At the DFT (r2SCAN) level, BaRuTaO6 [#149] shows an energy above hull of 47 meV/atom, a cohesive energy of 6.13 eV/atom, a density of 6.19 g/cm³ and a formation energy with spin-orbit coupling of -2.427 eV/atom.
According to r2SCAN+rVV10, P21 Te2O5(10-1) on P63/mmc MoTe2(0001) has a work of separation of 0.310 J/m², a shortest distance across of 3.07 Å and an interface dipole of 0.511 eV.
At the DFT (r2SCAN) level, AgCu2F5 [#63] shows an electron mass (along c) of 2.8 m_e and an electron mass (along a) of 3.5 m_e.
At the SOGGA level, RbZn2Br5 [C2] shows a volume of 31 Å³ per atom.
At the hybrid DFT (HSE06) level, CrPd9Sb2 [#123] shows a computed band gap of 0.0 eV.
According to DFT (r2SCAN), LiYbBO3 [#14] has an energy above hull of 37 meV/atom, a cohesive energy of 5.85 eV/atom, a density of 6.18 g/cm³ and a formation energy with spin-orbit coupling of -2.785 eV/atom.
At the HISS level, Fe8Zn(100) surface [#139] (8.4 Å thin film) shows a computed band gap of 0.0 eV.
At the DFT (r2SCAN) level, CdMnSSe [Pmm2] (no spin) (remark: doubtful: it includes the strain energy of another functional's geometry) shows an energy relative to the ferromagnetic start of 2353 meV per Mn atom.
According to r2SCAN+U, Mn2Fe(PO4)3 [C2/c] (at 300 K) has a frequency below which heat is carried in 100 nm grains (90%) of 369 cm-1.
According to hybrid DFT (HSE06), pyrite FeS2 has a computed smallest direct gap of 2.303 eV.
At the DFT (r2SCAN) level, Sc2TiZn3 [#123] shows a net magnetic moment of 0.0 μB per atom.
At the r2SCAN+rVV10 level, hexagonal LaGa2 (10-12) on cubic PbSe (100) shows a shortest distance across of 2.77 Å.
According to DFT (r2SCAN), BiRuO4 [#15] has a largest atomic moment of 1.35 μB, a magnetisation of 0.00 T and a lead of parallel spins over the best other order of -176 meV per magnetic atom.
According to r2SCAN+rVV10 with HSE06 band edges, the Cl(O) defect in C2H10As2N2O4 [#15] (site (0.2, 0.1, 0.2), multiplicity 8, Wyckoff letter f) has a transition level above valence band (+1/0) of 2.04 eV, a transition level below conduction band (+1/0) of 2.72 eV, a transition level above valence band (0/-1) of 2.13 eV and a transition level below conduction band (0/-1) of 2.64 eV.
At the DFT (r2SCAN) level, Nb4Mn5Al [#123] shows a density of states within about 0.4 eV of the Fermi level of 0.485 states/eV per atom, a spin polarisation near the Fermi level of 3.89 % and a largest spin moment on one atom of 3.447 μB.
At the DFT (r2SCAN) level, In3S4 [Fd-3m] shows a volume of 24 Å³ per atom. In the lab, In3S4 (Fd-3m) shows a volume of 22.02 Å³/atom (diffraction).